Calculated properties

At the PBEsol level, tetragonal Al3AsSb2 [I-4m2, tetragonal] (-1.2% biaxial strain in the (001) plane) shows a calculated energy gap of 0.9 eV.
At the r2SCAN level, Hf3Pd4In2 [P-3m1] shows an electronic density of states N(E_F) with SO coupling of 0.41 per eV per atom.
According to r2SCAN, tetragonal ZrZnAl2 [P4/mmm, tetragonal] (at 1.5 GPa) (remark: without LO-TO splitting) has a highest phonon wavenumber at q = 0 (without LO–TO splitting) of 341 cm-1.
At the r2SCAN with spin–orbit coupling level, electrons as charge carriers in rhombohedral Ba6Y2W3O18 [R-3m, rhombohedral] shows a Seebeck coefficient S at T = 900 K and doping concentration 1e+18 cm⁻³ of -768 μV/K, a Seebeck coefficient S at T = 900 K and doping concentration 1e+19 cm⁻³ of -569 μV/K, a Seebeck coefficient S at T = 900 K and doping concentration 1e+20 cm⁻³ of -370 μV/K and a Seebeck coefficient S at T = 900 K and doping concentration 1e+21 cm⁻³ of -165 μV/K.
According to r2SCAN+rVV10, BiSc3Te3 [P21/m] has a modulus of rigidity (G) of 27 GPa and a Young's modulus E of 68 GPa.
At the r2SCAN level, LaYPd5Si2 [P4/mmm] shows a La 5d projected DOS at the Fermi level (states/eV per La atom) of 0.21, a La 4f projected DOS at the Fermi level (states/eV per La atom) of 0.035, an Y 4d projected DOS at the Fermi level (states/eV per Y atom) of 0.63, a Pd 4d projected DOS at the Fermi level (states/eV per Pd atom) of 0.18 and a Si 3p projected DOS at the Fermi level (states/eV per Si atom) of 0.39.
According to r2SCAN shifted to the HSE06 gap, orthorhombic Sr2Pb [Pnma, orthorhombic] has an index of refraction along a at a wavelength of 589 nm of 3.26, an index of refraction along b at a wavelength of 589 nm of 3.34 and an index of refraction for c-polarized light (589 nm) of 3.22.
According to r2SCAN, hexagonal CaCu4Ga6 [P-6m2, hexagonal] has an intraband plasma frequency of 5.35 eV, a root mean square (RMS) electron velocity on the Fermi surface of 7.48 ×10⁵ m/s, a product of electrical resistivity ρ and carrier mean free path λ of 14.6 ×10⁻¹⁶ Ω m², a smallest principal plasma frequency of 4.92 eV, a largest principal value of ω_p of 6.12 eV and a ρλ product along the best axis of 12.2 ×10⁻¹⁶ Ω m².
At the HSE06+BSE level, cubic Rb2MgCdF6 [Fm-3m, cubic] shows an exciton binding energy (lowest direct state) of 1.662 eV, an energy of the first bright exciton of 5.953 eV and a n_BSE(589 nm) of 1.566.
At the r2SCAN level, rhombohedral K2TiMo3O12 [R-3m, rhombohedral] shows an absolute value of eQV_zz/h at the titanium nucleus of 5.20 MHz, a highest NQR transition frequency for Ti of 1.11 MHz, a V_zz at the Mo nucleus of -11.6 ×10²¹ V/m², an EFG asymmetry parameter η at the Mo site of 0.37, an absolute value of eQV_zz/h at the molybdenum nucleus of 6.18 MHz and a highest NQR transition frequency for Mo of 1.81 MHz.
At the rev-vdW-DF2 level, calcite-type VBO3 [R-3c, rhombohedral] shows a total magnetic moment per atom of 0.4 μB per atom. When it is measured, the saturation moment per atom is 0.362 μB (single crystal, static magnetisation).
According to r2SCAN, recoil-free γ-ray resonance absorption by iridium-193 in tetragonal Ir2TiSn [I4/mmm, tetragonal] has a δ(Ir) relative to metallic Ir of -0.37 mm/s.
At the r2SCAN level, FeAu5 [C2/m] shows a V_zz at the Fe nucleus of 3.26 ×10²¹ V/m² and an EFG asymmetry parameter η at the Fe site of 0.90.
According to r2SCAN with spin–orbit coupling, KGeF3 [P21/m] has a r2SCAN gap with SOC of 4.16 eV.
At the r2SCAN level, Hf6C3O2N [C2/m] shows a Hf 5d projected DOS at the Fermi level (states/eV per Hf atom) of 0.37, a C 2p projected DOS at the Fermi level (states/eV per C atom) of 0.058, an O 2p projected DOS at the Fermi level (states/eV per O atom) of 0.076 and a N 2p projected DOS at the Fermi level (states/eV per N atom) of 0.080.
At the HSE06 level, monoclinic Ag3AlIn2Te6 [C2, monoclinic] shows a calculated minimum direct energy gap of 0.883 eV and a reciprocal of the direction-averaged inverse hole effective mass of 0.223 m0.